Values from experiment

Experiment gives TlNdTe2 (α-NaFeO2 type, R-3m, hexagonal axes, 12 atoms per cell) a unit cell volume of 436.1 Å³.
Experiment gives CrTe (NiAs-type hexagonal, P63/mmc, 4 atoms per cell) a unit cell volume of 86.09 Å³.
Experiment gives CuH5C2SIN (P31c, Z = 6, 296 K, diffraction) a unit cell volume of 981.1 Å³.
Experiments find that NdIr4B4 (NdCo4B4 type, P42/n, Z = 2, X-ray diffraction) has a unit cell volume of 230.5 Å³.
Experiment gives Ba2Zr6BCl17 (I4/m, 52 atoms per cell, diffraction) a unit cell volume of 1301 Å³.
Experiment gives Li15Si4 (I-43d, Z = 4, 123 K, diffraction) a unit cell volume of 1202 Å³.
Experiment gives DyCrO4 (zircon type, I41/amd, 24 atoms per cell) a unit cell volume of 319.7 Å³.
Experiments find that DyNi4Au (MgSnCu4 type, F-43m, 24 atoms per cell, X-ray powder diffraction) has a unit cell volume of 348.3 Å³.
Experiments find that MnNiSb (F-43m, Z = 4, diffraction) has a unit cell volume of 205.9 Å³.
Experiment gives AuV3 (A15, Pm-3n, Z = 2) a unit cell volume of 116.2 Å³.
Experiment gives KPuCO5 (P63/mmc, Z = 2) a unit cell volume of 220.6 Å³.
Experiment gives Ba2In13Ir4 (Cmc21, Z = 4, 293 K, diffraction) a unit cell volume of 1784 Å³.
Experiments find that Gd3Co29Si4B10 (P4/nmm, Z = 2, diffraction) has a unit cell volume of 988.9 Å³.
Experiment gives ScFe6Ge6 (P6/mmm, Z = 1, diffraction) a unit cell volume of 177.6 Å³.
Experiments find that Cs2Sn3HgSe8 (P212121, Z = 4, 293 K, diffraction) has a unit cell volume of 1859 Å³.
Experiment gives NaBe4SbO7 (swedenborgite, P63mc, Z = 2) a unit cell volume of 223.9 Å³.
Experiment gives ReAgH4C5N2O6 (P21/c, 76 atoms per cell, 223 K, diffraction) a unit cell volume of 967.7 Å³.
Experiment gives Ni3Sn (D0_19, P63/mmc, Z = 2) a unit cell volume of 103 Å³.
Experiment gives Cs (bcc, Im-3m, 2 atoms per cell) a unit cell volume of 220.3 Å³.
Experiments find that AgInSe2 (chalcopyrite, I-42d, 16 atoms per cell, X-ray diffraction) has a unit cell volume of 433.3 Å³.
Experiments find that CuH12C6N2O8 (Fdd2, 232 atoms per cell, 100 K, diffraction) has a unit cell volume of 2041 Å³.
Experiments find that BaZrO3 (cubic perovskite, Pm-3m, Z = 1) has a unit cell volume of 74.09 Å³.
Experiments find that IrAs3 (skutterudite, Im-3, Z = 8, 298 K) has a unit cell volume of 607.5 Å³.
Experiment gives Cs2AgBiBr6 (cubic double perovskite, Fm-3m, Z = 4, single crystal, single-crystal X-ray diffraction) a unit cell volume of 1431 Å³.
Experiments find that Ba4Sb3LiO12 (Im-3m, Z = 2) has a unit cell volume of 554.8 Å³.
Experiment gives CuB(OH)4Cl (bandylite, P4/n, Z = 2) a unit cell volume of 210.4 Å³.
Experiment gives Ca (bcc, Im-3m, 2 atoms per cell, high-temperature form, stable above 428 C) a unit cell volume of 89.73 Å³.
Experiments find that La2O3 (Mn2O3 type, Ia-3, 80 atoms per cell, low-temperature form) has a unit cell volume of 1482 Å³.
Experiments find that NaC6O8N2H14Cl3 (P-1, 68 atoms per cell, 200 K, diffraction) has a unit cell volume of 741.2 Å³.
Experiment gives CdFe2Sb2(PO4)6 (R-3, hexagonal axes, Z = 3, 295 K, powder X-ray diffraction) a unit cell volume of 1316 Å³.
Experiment gives C12H8CdN8S2 (P-1, 31 atoms per cell, 173 K, diffraction) a unit cell volume of 373.5 Å³.
Experiment gives V3As (A15, Pm-3n, Z = 2) a unit cell volume of 106.7 Å³.